Simulation summary

| crystal | space group | system | expt. | theory | remark | result |
|---|---|---|---|---|---|---|
| PbSr₂ | Pnma, #62 | hole carriers | - | HSE06+SOC | - | peak τ-scaled power factor σS²/τ at 300 K 4.6 ×10¹⁰ W/(m K² s); peak τ-scaled power factor σS²/τ at 600 K 9.4 ×10¹⁰ W/(m K² s); peak τ-scaled power factor σS²/τ at 900 K 12 ×10¹⁰ W/(m K² s) |
| SnGd₂I₂ | P-3m1, #164 | - | - | r²SCAN+rVV10 | - | absolute local spin moment on Gd including SOC 7.07 μB |
| In₅As₃Se₃ | Pmm2, #25 | - | - | r²SCAN+SOC | The undoped crystal's own electrons and holes change the coefficient by 10 μV/K or more up to 10¹⁹ per cm³ at 600 K and up to 10¹⁹ at 900 K, and the second set's often at heavier doping and lower temperature too. Those values, of which some even have their sign reversed, hang on the gap, and on giving electrons and holes the same relaxation time. r2SCAN usually makes a gap too narrow. HSE06 gives these bands a gap of 0.85 eV | σc/τ (undoped, 300 K) 0.00052 ×10¹⁸ per Ω m s; σc/τ (undoped, 600 K) 0.073 ×10¹⁸ per Ω m s; σc/τ (undoped, 900 K) 0.44 ×10¹⁸ per Ω m s |
| AlAg₂Sc₆ | Immm, #71 | - | - | DFT (r2SCAN) | - | saturation magnetization 0.037 T; electron spin polarisation at εF -3 % |
| CdBiSb | P1 | - | - | r²SCAN+rVV10 | - | stiffness matrix element C46 1.1 GPa |
| YCu2GeP | I4mm | - | - | MS-B86bl | - | volume 15.9 A^3/atom |
| Y2Si2O7 | Pnma | holes | - | HSE06+SOC | - | peak τ-scaled power factor σS²/τ at 300 K 8.4 ×10¹⁰ W/(m K² s); peak τ-scaled power factor σS²/τ at 600 K 12 ×10¹⁰ W/(m K² s); peak τ-scaled power factor σS²/τ at 900 K 12 ×10¹⁰ W/(m K² s) |
| MgTe | R3m | - | MgTe (F-43m): band gap 3.5 eV (quoted in the Experimental column of Table 1); MgTe (hexagonal, P63mc): density 3.86 g/cm³ | HSE06+D3 | - | calculated smallest direct gap 3.53 eV; ρ 3.94 g/cm³; energy above the lowest-energy combination of other phases 68 meV/atom |
| Sr₂NaCsCl₆ | R3, #146 | - | - | r²SCAN+rVV10 | - | effective mass of electrons 0.46 m0 |
| carbon monofluoride/indium monoselenide heterobilayer | - | - | - | r²SCAN+rVV10 | - | interlayer binding energy 11.8 meV/Å^2; interlayer spacing 3.05 angstrom |
| P-4m2 InGaSb2(100) [zincblende (110)] on F-43m InAs(110) | - | - | - | r²SCAN+rVV10 | - | work of separation W_sep 1.30 J m⁻²; closest approach of atoms across the junction 2.61 angstrom; interfacial dipole shift -0.15 eV |
| grossite (CA2) | - | V_{Al} center, 8f (0.12, 0.44, 0.74), growth conditions giving the lowest defect formation energy | - | r²SCAN with HSE06 band edges | - | E_form at the VBM (q = -3) 12.55 eV |
| Na2HgPb | Cmcm | - | - | DFT (r2SCAN) | - | width of the hyperbolic frequency range 0.00 eV; ⟨ε2^inter⟩ (800–2500 nm) 39 |
| SnHf₂S₄Se₂ | Cm, #8 | - | - | HSE06+D3 | - | volume 24.3 A^3/atom |
| Mg6Au10Zn | P-31m | - | - | DFT (r2SCAN) | - | Au 5d projected DOS at the Fermi level (states/eV per Au atom) 0.062; Zn 3d projected DOS at the Fermi level (states/eV per Zn atom) 0.006 |
| Al₃CuRu₂ | Cmmm, #65 | - | - | DFT (r2SCAN) | - | principal EFG component Vzz at the Ru site 1.07 ×10²¹ V/m²; EFG asymmetry (Ru) 0.57; magnitude of CQ(Ru) 11.9 MHz; Ru NQR frequency ν_NQR (highest line) 3.37 MHz; principal EFG component Vzz at the Cu site 4.79 ×10²¹ V/m²; EFG asymmetry (Cu) 0.03 |